DFT results

Zr₃Pt₁₂Ga in P4/mmm, tetragonal by r2SCAN meta-GGA → E_above_hull 1 meV per atom, cohesive energy 6.47 eV per atom, total density of states (TDOS) at E_F 0.29 per eV per atom, bare Sommerfeld coefficient 10.9 mJ/(mol K²), D_calc 17.48 g cm⁻³, heat of formation with spin-orbit effects included -0.931 eV per atom
Hf₃TiRh₄ in P4/mmm, tetragonal by r2SCAN meta-GGA → E_above_hull 82 meV per atom, cohesive energy 6.53 eV per atom, total density of states (TDOS) at E_F 0.89 per eV per atom, bare Sommerfeld coefficient 16.88 mJ/(mol K²), D_calc 12.46 g cm⁻³, heat of formation with spin-orbit effects included -0.848 eV per atom
CrPd5S in P4/mmm by r2SCAN meta-GGA → E_above_hull 86 meV per atom, cohesive energy 4.04 eV per atom, total density of states (TDOS) at E_F 0.83 per eV per atom, bare Sommerfeld coefficient 13.72 mJ/(mol K²), D_calc 9.63 g cm⁻³
ScZrIr₆ in P4/mmm, tetragonal by r2SCAN meta-GGA → E_above_hull 9 meV per atom, cohesive energy 7.28 eV per atom, total density of states (TDOS) at E_F 1.00 per eV per atom, bare Sommerfeld coefficient 18.88 mJ/(mol K²), D_calc 17.54 g cm⁻³, heat of formation with spin-orbit effects included -0.715 eV per atom
LaNbGe in P4/nmm, tetragonal by r2SCAN meta-GGA → E_above_hull 39 meV per atom, cohesive energy 5.40 eV per atom, total density of states (TDOS) at E_F 0.48 per eV per atom, bare Sommerfeld coefficient 3.36 mJ/(mol K²), D_calc 7.07 g cm⁻³
Y₂CuGa₂ in P4/mbm, tetragonal by r2SCAN meta-GGA → E_above_hull 126 meV per atom, cohesive energy 4.09 eV per atom, total density of states (TDOS) at E_F 0.62 per eV per atom, bare Sommerfeld coefficient 7.30 mJ/(mol K²), D_calc 6.06 g cm⁻³
HfMnGe₂ in Pbam, orthorhombic by r2SCAN meta-GGA → E_above_hull 11 meV per atom, cohesive energy 4.80 eV per atom, total density of states (TDOS) at E_F 0.38 per eV per atom, bare Sommerfeld coefficient 3.56 mJ/(mol K²), D_calc 9.82 g cm⁻³, heat of formation with spin-orbit effects included -0.462 eV per atom
SrCu₂Sb₂ in P4/nmm, tetragonal by r2SCAN meta-GGA → E_above_hull 0.0 meV per atom, cohesive energy 3.44 eV per atom, total density of states (TDOS) at E_F 0.30 per eV per atom, bare Sommerfeld coefficient 3.50 mJ/(mol K²), D_calc 6.79 g cm⁻³, heat of formation with spin-orbit effects included -0.501 eV per atom [measured: Sommerfeld coefficient = 3.9 mJ/(mol K²) (below 3.5 K, by relaxation calorimetry, on a single crystal)]
Ta₂Ni₉Ga in P4/mmm, tetragonal by r2SCAN meta-GGA → E_above_hull 40 meV per atom, cohesive energy 5.35 eV per atom, total density of states (TDOS) at E_F 0.56 per eV per atom, bare Sommerfeld coefficient 15.8 mJ/(mol K²), D_calc 11.35 g cm⁻³, heat of formation with spin-orbit effects included -0.307 eV per atom
YAlGe2 in I4/mmm by r2SCAN meta-GGA → E_above_hull 71 meV per atom, cohesive energy 4.36 eV per atom, total density of states (TDOS) at E_F 0.24 per eV per atom, bare Sommerfeld coefficient 2.20 mJ/(mol K²), D_calc 5.36 g cm⁻³
MnNi2CuN in P4/mmm by r2SCAN meta-GGA → E_above_hull 56 meV per atom, cohesive energy 4.42 eV per atom, total density of states (TDOS) at E_F 0.37 per eV per atom, bare Sommerfeld coefficient 4.30 mJ/(mol K²), D_calc 7.74 g cm⁻³
MgNiCu₄Zn₂ in P4/mmm, tetragonal by r2SCAN meta-GGA → E_above_hull 84 meV per atom, cohesive energy 3.17 eV per atom, total density of states (TDOS) at E_F 0.37 per eV per atom, bare Sommerfeld coefficient 7.04 mJ/(mol K²), D_calc 7.77 g cm⁻³
LaCrAs₂ in R3̄m, rhombohedral by r2SCAN meta-GGA → E_above_hull 89 meV per atom, cohesive energy 4.32 eV per atom, total density of states (TDOS) at E_F 0.05 per eV per atom, bare Sommerfeld coefficient 0.48 mJ/(mol K²), D_calc 6.36 g cm⁻³
PdInSn in F-43m by r2SCAN meta-GGA → E_above_hull 0.0 meV per atom, cohesive energy 3.69 eV per atom, total density of states (TDOS) at E_F 0.33 per eV per atom, bare Sommerfeld coefficient 2.31 mJ/(mol K²), D_calc 8.52 g cm⁻³, heat of formation with spin-orbit effects included -0.435 eV per atom
CrSn₂ in Fddd, orthorhombic by r2SCAN meta-GGA → E_above_hull 119 meV per atom, cohesive energy 3.22 eV per atom, total density of states (TDOS) at E_F 0.52 per eV per atom, bare Sommerfeld coefficient 3.66 mJ/(mol K²), D_calc 7.43 g cm⁻³, heat of formation with spin-orbit effects included 0.122 eV per atom
Y₂ZnAl₂ in Immm, orthorhombic by r2SCAN meta-GGA → E_above_hull 81 meV per atom, cohesive energy 3.80 eV per atom, total density of states (TDOS) at E_F 0.63 per eV per atom, bare Sommerfeld coefficient 7.40 mJ/(mol K²), D_calc 4.44 g cm⁻³
PdPt₂Ag₄ in R3̄m, rhombohedral by r2SCAN meta-GGA → E_above_hull 89 meV per atom, cohesive energy 3.84 eV per atom, total density of states (TDOS) at E_F 0.40 per eV per atom, bare Sommerfeld coefficient 6.58 mJ/(mol K²), D_calc 13.29 g cm⁻³, heat of formation with spin-orbit effects included 0.018 eV per atom
Sc₃NbCo₄ in I4/mmm, tetragonal by r2SCAN meta-GGA → E_above_hull 0.0 meV per atom, cohesive energy 4.95 eV per atom, total density of states (TDOS) at E_F 0.39 per eV per atom, bare Sommerfeld coefficient 7.44 mJ/(mol K²), D_calc 6.31 g cm⁻³
Ba2Au3Ga in Fmmm by r2SCAN meta-GGA → E_above_hull 44 meV per atom, cohesive energy 3.60 eV per atom, total density of states (TDOS) at E_F 0.66 per eV per atom, bare Sommerfeld coefficient 9.30 mJ/(mol K²), D_calc 9.12 g cm⁻³, heat of formation with spin-orbit effects included -0.734 eV per atom
Fe₂Co₄GaSi in R3̄m, rhombohedral by r2SCAN meta-GGA → E_above_hull 0.0 meV per atom, cohesive energy 4.82 eV per atom, total density of states (TDOS) at E_F 0.16 per eV per atom, bare Sommerfeld coefficient 3.04 mJ/(mol K²), D_calc 8.28 g cm⁻³
BaCu₂Au₃ in P6/mmm, hexagonal by r2SCAN meta-GGA → E_above_hull 75 meV per atom, cohesive energy 3.71 eV per atom, total density of states (TDOS) at E_F 0.44 per eV per atom, bare Sommerfeld coefficient 6.24 mJ/(mol K²), D_calc 11.83 g cm⁻³, heat of formation with spin-orbit effects included -0.372 eV per atom
Y₄Ni₂InGe₄ in C2/m, monoclinic by r2SCAN meta-GGA → E_above_hull 0.0 meV per atom, cohesive energy 4.83 eV per atom, total density of states (TDOS) at E_F 0.30 per eV per atom, bare Sommerfeld coefficient 7.8 mJ/(mol K²), D_calc 6.69 g cm⁻³
Sc₆Ru₅Ag in Immm, orthorhombic by r2SCAN meta-GGA → E_above_hull 0.0 meV per atom, cohesive energy 5.44 eV per atom, total density of states (TDOS) at E_F 0.55 per eV per atom, bare Sommerfeld coefficient 15.5 mJ/(mol K²), D_calc 7.30 g cm⁻³
ScHfPd₄ in C2/m, monoclinic by r2SCAN meta-GGA → E_above_hull 86 meV per atom, cohesive energy 5.27 eV per atom, total density of states (TDOS) at E_F 0.58 per eV per atom, bare Sommerfeld coefficient 8.16 mJ/(mol K²), D_calc 10.69 g cm⁻³, heat of formation with spin-orbit effects included -0.802 eV per atom
Ca₃Pd₉AuB₂ in P3̄m1, trigonal by r2SCAN meta-GGA → E_above_hull 94 meV per atom, cohesive energy 4.48 eV per atom, total density of states (TDOS) at E_F 0.27 per eV per atom, bare Sommerfeld coefficient 9.6 mJ/(mol K²), D_calc 8.16 g cm⁻³, heat of formation with spin-orbit effects included -0.550 eV per atom
Ta₃V₈In in P3m1, trigonal by r2SCAN meta-GGA → E_above_hull 78 meV per atom, cohesive energy 5.34 eV per atom, total density of states (TDOS) at E_F 0.96 per eV per atom, bare Sommerfeld coefficient 27.1 mJ/(mol K²), D_calc 9.75 g cm⁻³, heat of formation with spin-orbit effects included -0.039 eV per atom
LaMgPtAl in Cmc21 by r2SCAN meta-GGA → E_above_hull 14 meV per atom, cohesive energy 4.60 eV per atom, total density of states (TDOS) at E_F 0.40 per eV per atom, bare Sommerfeld coefficient 3.80 mJ/(mol K²), D_calc 7.31 g cm⁻³, heat of formation with spin-orbit effects included -0.864 eV per atom
MoCrFe in Imma, orthorhombic by r2SCAN meta-GGA → E_above_hull 243 meV per atom, cohesive energy 4.35 eV per atom, total density of states (TDOS) at E_F 1.03 per eV per atom, bare Sommerfeld coefficient 7.26 mJ/(mol K²), D_calc 8.87 g cm⁻³
ZrV₂B₆ in P6/mmm, hexagonal by r2SCAN meta-GGA → E_above_hull 89 meV per atom, cohesive energy 6.58 eV per atom, total density of states (TDOS) at E_F 0.40 per eV per atom, bare Sommerfeld coefficient 8.46 mJ/(mol K²), D_calc 5.43 g cm⁻³
Ca₂RhZn₆ in P3̄m1, trigonal by r2SCAN meta-GGA → E_above_hull 36 meV per atom, cohesive energy 2.39 eV per atom, total density of states (TDOS) at E_F 0.37 per eV per atom, bare Sommerfeld coefficient 7.83 mJ/(mol K²), D_calc 5.95 g cm⁻³
CaZnGe in P4/nmm by r2SCAN meta-GGA → E_above_hull 55 meV per atom, cohesive energy 3.05 eV per atom, total density of states (TDOS) at E_F 0.14 per eV per atom, bare Sommerfeld coefficient 0.99 mJ/(mol K²), D_calc 4.70 g cm⁻³
Zr₃MnB₇ in Cmcm, orthorhombic by r2SCAN meta-GGA → E_above_hull 73 meV per atom, cohesive energy 6.67 eV per atom, total density of states (TDOS) at E_F 0.21 per eV per atom, bare Sommerfeld coefficient 5.5 mJ/(mol K²), D_calc 6.07 g cm⁻³